Simulation summary

r²SCAN+rVV10 gives monoclinic ordered AuSe0.5S0.5 in Cm (calculated at 600 K) a frequency at 50% cumulative lattice thermal conductivity for 100 nm grains of 47 1/cm and a frequency at 90% cumulative lattice thermal conductivity for 100 nm grains of 102 1/cm.
DFT-r2SCAN gives orthorhombic MgGeN2 a ratio of bulk modulus to shear modulus of 1.76, a speed of sound (longitudinal) of 8.03 km/s, a shear-wave speed c_s of 4.56 km/s, a Debye sound velocity v_D of 5.07 km/s, a Debye characteristic temperature of 664 K and a minimal lattice thermal conductivity (k_min) of 1.8 W/(m·K).
r²SCAN shifted to the HSE06 gap gives orthorhombic sodium nickel selenide (Na2Ni3Se4) in Fmmm a calculated excess of the optical onset over the energy gap of 0.60 eV, a direct absorption edge (α = 10 μm⁻¹) of 2.11 eV, an α_direct at λ = 589 nm of 10 per μm and a limiting efficiency of a 0.5-micrometre-thick solar cell based on the direct absorption spectrum of 17.1 %.
r²SCAN+D3(BJ) gives a sheet of Al2S2Se in C2/m (1 layer) an energy of cleavage of 0.35 J/m^2.
DFT-r2SCAN gives Ac2H3As3O9 in Pnma an atomic volume of 14.4 Å³ per atom.
Experimentally, Ga2S3 (γ, F-43m) has a zone-centre LO phonon of 10.8 THz (298 K, infrared reflectivity). r²SCAN+rVV10 and r²SCAN gives monoclinic gallium sulfide (Ga2S3) in Cm a position of the strongest infrared absorption band of 293 1/cm, an integrated molar absorption coefficient of the strongest IR band of 286 km/mol, a total intensity of the IR-active modes of 1457 km/mol and a maximum polar-mode LO frequency ω_LO of 438 1/cm.
In experiments on CsI (Pm-3m), the highest zone-centre phonon is 63.7 cm⁻¹ (give or take 1.7). DFT-PBEsol predicts that CsCl-type CsI in Pm-3m (remark: without LO-TO splitting) has a top zone-centre optical mode of 58 1/cm.
DFT-PBEsol gives orthorhombic barium zinc aluminum germanide (BaZn2AlGe) in Imm2 a softest optical mode frequency at q = 0 (negative if unstable) of 80.88 1/cm, an electron-phonon coupling strength λ of 0.354 and an electron mean free path λ (300 K) of 9.495 nm.
r²SCAN+rVV10 predicts that 54.8PbO-18.3Bi2O3-9.1Al2O3-17.8SiO2 glass (mol%) (remark: a learned potential made the glass) has a harmonic vibrational heat capacity per unit mass at 100 K of 0.142 J/g·K, a harmonic vibrational heat capacity per unit mass at 150 K of 0.185 J/g·K, a harmonic vibrational heat capacity per unit mass at 200 K of 0.217 J/g·K, a harmonic vibrational heat capacity per unit mass at 250 K of 0.241 J/g·K, a harmonic vibrational heat capacity per unit mass at 300 K of 0.259 J/g·K and a harmonic vibrational heat capacity per unit mass at 400 K of 0.282 J/g·K.
DFT-r2SCAN gives MgB7 in Imma a temperature derivative of the conduction band minimum energy at 300 K without thermal expansion of -0.14 meV/K, a zero-point renormalization of the conduction band minimum at fixed lattice parameters of -104 meV and a CB edge energy shift ΔE_c at 300 K excluding lattice expansion of -129 meV.
DFT-r2SCAN predicts that tetragonal CaNiGeSi2 in I4mm has a V_zz(Ca) of 0.88 ×10²¹ V/m², a η_Q(Ca) of 0.00, a magnitude of C_Q(Ca) of 0.872 MHz, a frequency of the uppermost Ca NQR line of 0.187 MHz, a V_zz(Ni) of -1.59 ×10²¹ V/m² and a η_Q(Ni) of 0.00.
r²SCAN+rVV10 predicts that C9H8N2S5 in P-1 has an electron effective mass for density of states calculations of 8.8 m_0, an effective density of states in the conduction band at 300 K of 6.5e+20 cm^-3, a splitting between the lowest and second-lowest conduction bands of 0.23 eV, a hole effective mass m_p* of 7.6 m_0, a density-of-states mass m_d* for holes of 9.8 m_0 and an effective DOS N_v (T = 300 K) of 7.7e+20 cm^-3.
r²SCAN with the coupling to phonons predicts that orthorhombic zirconium titanium nitride (ZrTi3N4) in Cmmm (spin-orbit: if heavy) has a linear specific heat coefficient γ_el (r2SCAN, incl. any SOC correction) of 14.01 mJ/(mol K²).
r²SCAN+rVV10 gives tetragonal lanthanum zirconium antimonide (LaZrSb) in P4/nmm a V_zz(La) of -3.74 ×10²¹ V/m², a η_Q(La) of 0.00, a magnitude of C_Q(La) of 18.6 MHz, a frequency of the uppermost La NQR line of 3.99 MHz, a V_zz(Zr) of 2.14 ×10²¹ V/m² and a η_Q(Zr) of 0.00.
DFT-r2SCAN predicts that trigonal YPt2In2 intermetallic in P-3m1 has a 4d orbital population per Y atom (occupied states) of 2.0, a centroid of the occupied Y 4d PDOS (E_F = 0) of -3.10 eV, a 5d orbital population per Pt atom (occupied states) of 9.0, a centroid of the occupied Pt 5d PDOS (E_F = 0) of -3.36 eV, a 5s orbital population per In atom (occupied states) of 1.1 and a centroid of the occupied In 5s PDOS (E_F = 0) of -5.98 eV.
DFT-r2SCAN gives Rb4SnO4 in P-1 an elastic stiffness constant C44 of 13.6 GPa, an elastic stiffness constant C55 of 14.2 GPa, an elastic stiffness constant C66 of 13.2 GPa, an elastic stiffness constant C14 of -2.6 GPa, an elastic stiffness constant C15 of 6.5 GPa and an elastic stiffness constant C16 of -1.6 GPa.
Measurements on TiS3 (P21/m) find a band gap of 1.0 eV. G₀W₀@r²SCAN gives monoclinic titanium sulfide (TiS3) in P21/m (start: r²SCAN) a smallest direct energy gap from single-shot GW with r²SCAN orbitals and eigenvalues of 1.14 eV and an energy difference between the lowest direct and fundamental quasiparticle gaps (G₀W₀, r²SCAN starting point) of 0.02 eV.
When unstrained ZrSiO4 (zircon, I41/amd) is measured, a = 6.604, c = 5.979 Å (298 K, X-ray diffraction) and the density is 4.6 g/cm³ (pycnometry). DFT-r2SCAN gives tetragonal ZrSiO4 in I41/amd (+1% isotropic strain within the (110) plane) an a-axis lattice constant of 6.618 Å, a cell parameter along the c axis of 6.056 Å, a theoretical density of 4.592 g/cc, an average nearest-neighbor distance of 1.714 Å, a distance from oxygen to the closest atom in its first coordination shell of 1.630 Å and a distance from O to its farthest first-shell neighbor of 1.630 Å.
r²SCAN+rVV10 predicts that Rb2ThI5Br in I4mm has an electron effective mass for density of states calculations of 2.6 m_0, an effective density of states in the conduction band at 300 K of 1e+20 cm^-3, a splitting between the lowest and second-lowest conduction bands of 0.02 eV, a hole effective mass m_p* of 1.1 m_0, a density-of-states mass m_d* for holes of 3.7 m_0 and an effective DOS N_v (T = 300 K) of 1.8e+20 cm^-3.
r²SCAN+U+rVV10 predicts that rhombohedral calcium silver manganese bromide (CaAg2MnBr6) in R-3 has a calculated band gap E_g of 3.26 eV.
DFT-r2SCAN gives tetragonal Sr2Mo2NO5 in P4/mmm a formation energy per atom of -2.40 eV atom⁻¹.
r²SCAN+rVV10 gives rhombohedral gallium chromium vanadium telluride (GaCr3VTe8) in R3m (remark: may be too low, without LO-TO splitting) a highest phonon frequency ω_max of 241 1/cm.
DFT-r2SCAN gives a random substitutional alloy of Sr2Cu0.5Pd0.5O3 in Immm a formation energy per atom of -2.30 eV atom⁻¹.
DFT-r2SCAN gives orthorhombic Sc2Zr intermetallic in Cmcm a magnetic polarization J of 0.097 T and a P(E_F) of -32 %.
r²SCAN+rVV10 gives cubic LiIrIn2 intermetallic in Fm-3m a charge-current spin polarization P_j (majority spin positive) of 0.00 %, an rms group velocity of electrons at the Fermi energy of 9.80 10⁵ m/s, a ħω_p (minimum over directions) of 7.18 eV, a ρλ of 9.6 10⁻¹⁶ Ω m², a (ρλ)_min (best transport axis) of 9.6 10⁻¹⁶ Ω m² and a ρλ along the worst axis of 9.6 10⁻¹⁶ Ω m².
DFT-r2SCAN predicts that Ta2PdPt in Cmmm has an elastic stiffness constant C11 of 444 GPa, an elastic stiffness constant C12 of 172 GPa, an elastic stiffness constant C13 of 112 GPa, an elastic stiffness constant C22 of 407 GPa, an elastic stiffness constant C23 of 169 GPa and an elastic stiffness constant C33 of 449 GPa.
DFT-r2SCAN predicts that tetragonal ZrSiAs in P4/nmm has a bulk resistivity times mean free path along the axis where the product is largest of 58.5 ×10⁻¹⁶ Ω m².
DFT-r2SCAN predicts that rhombohedral lead bismuth oxide (PbBi6O12) in R-3 has a 6s orbital population per Pb atom (occupied states) of 0.9, a centroid of the occupied Pb 6s PDOS (E_F = 0) of -7.38 eV, a 6p orbital population per Pb atom (occupied states) of 0.9, a centroid of the occupied Pb 6p PDOS (E_F = 0) of -4.02 eV, a 6s orbital population per Bi atom (occupied states) of 1.7 and a centroid of the occupied Bi 6s PDOS (E_F = 0) of -8.38 eV.
HSE06 + spin-orbit coupling gives monoclinic Cu2ZnSiTe3S in Cm an electrical conductivity per relaxation time σ/τ of the undoped material in its most conductive direction at 600 K of 0.00023 ×10¹⁸ per Ω m s, an electrical conductivity per relaxation time σ/τ of the undoped material in its most conductive direction at 900 K of 0.013 ×10¹⁸ per Ω m s, a σ_2/τ (undoped, 600 K) of 0.00011 ×10¹⁸ per Ω m s, a σ_2/τ (undoped, 900 K) of 0.0062 ×10¹⁸ per Ω m s, an intrinsic conductivity per relaxation time σ/τ at 600 K along the least conductive axis of 8e-05 ×10¹⁸ per Ω m s and an intrinsic conductivity per relaxation time σ/τ at 900 K along the least conductive axis of 0.0047 ×10¹⁸ per Ω m s.
r²SCAN + spin-orbit coupling predicts that monoclinic lanthanum copper sulfide (LaCuS2) in P21/c has a thermopower S (undoped, T = 900 K) of -57 uV/K.
DFT-HSE06 predicts that triclinic potassium rhodium fluoride (K6RhF12) in P-1 has a calculated band gap E_g of 2.36 eV.
DFT-r2SCAN predicts that swedenborgite NaBe4SbO7 has a formation energy per atom of -2.55 eV atom⁻¹.